DFT results

At the r²SCAN level, Ca2Pd3As (R-3m) shows a N_3d(E_F) of Ca in states/(eV·Ca atom) of 0.31, a N_4d(E_F) of Pd in states/(eV·Pd atom) of 0.18, a N_4s(E_F) of As in states/(eV·As atom) of 0.14 and a N_4p(E_F) of As in states/(eV·As atom) of 0.25.
According to r2SCAN with HSE06 band edges, N_O in TbBi2O4Br (P4/mmm) (defect formation energy minimized over growth conditions) has a formation energy at the VBM for charge state +3 of 0.25 eV, a formation energy at the VBM for charge state +2 of 1.18 eV, a formation energy at the VBM for charge state 0 of 3.41 eV and a formation energy at the VBM for charge state -1 of 4.67 eV.
At the r²SCAN level, Y2PdPt2 (P4/mbm) shows an Im ε_inter at ħω = 3 eV of 13 and an Im ε_inter at ħω = 5 eV of 7.7.
At the r2SCAN+SOC level, p-type transport in Te2SO7 (Pmn21) shows a thermopower S with 1e+18 carriers/cm³ at 300 K of 643 uV/K, a thermopower S with 1e+19 carriers/cm³ at 300 K of 446 uV/K, a thermopower S with 1e+20 carriers/cm³ at 300 K of 256 uV/K and a thermopower S with 1e+21 carriers/cm³ at 300 K of 93 uV/K.
According to r2SCAN+U, the (110) BaLa2Cr2TiO9 surface (Cmmm) (terminated by CrO2 over La, from the bulk band edges) has a VBM depth below vacuum of 4.98 eV.
At the PBE+D3 level, AgTaO3 (R3c) shows an a-axis lattice constant of 5.527 Å and a length of lattice vector c of 13.840 Å. In the lab, AgTaO3 (R3c) shows a = 5.528, c = 13.716 Å (diffraction).
At the HSE level, Ir_Co in Rb2RhCo2S4 (Fmmm) (on 1 of 8 sublattice sites) shows a calculated maximum gap around the Fermi energy of 1.348 eV, a calculated ε(lowest unoccupied) − ε(highest occupied) of 1.348 eV, a cell spin magnetic moment of 12 μB and a largest on-site spin moment of 1.325 μB.
According to r2SCAN+rVV10 shifted to the HSE06 gap, C16H15 (P-1) has a long-wavelength refractive index of 2.15, a high-frequency dielectric constant of 4.61, a zero-frequency electronic birefringence Δn(0) of 0.072, a double refraction for 589 nm light of 2.423 and a direct absorption onset at α = 1 μm⁻¹ of 1.42 eV.
According to r²SCAN, Dy2O2S (P-3m1) (300 K) has a lattice thermal conductivity along the a axis within a single 100 nm grain of 11 W/mK, an intragrain lattice thermal conductivity along b for a grain size of 100 nm of 11 W/mK and a c-axis κ_ph within one 100 nm crystallite of 5.1 W/mK.
According to r²SCAN, CsNbCl6 (R-3m) has an average volume per atom of 32.6 Å3/atom.
At the r²SCAN level, Ru2AgZn9 (P4/mmm) shows a C11 of 163 GPa, a C12 of 128 GPa, a C13 of 106 GPa, a C33 of 180 GPa, a C44 of 70.5 GPa and a C66 of 88.6 GPa.
At the r²SCAN level, CrCo3 (Pmmn) shows a L* of 86, a CIE a* of -1, a b* value of 1 and a C* of 1.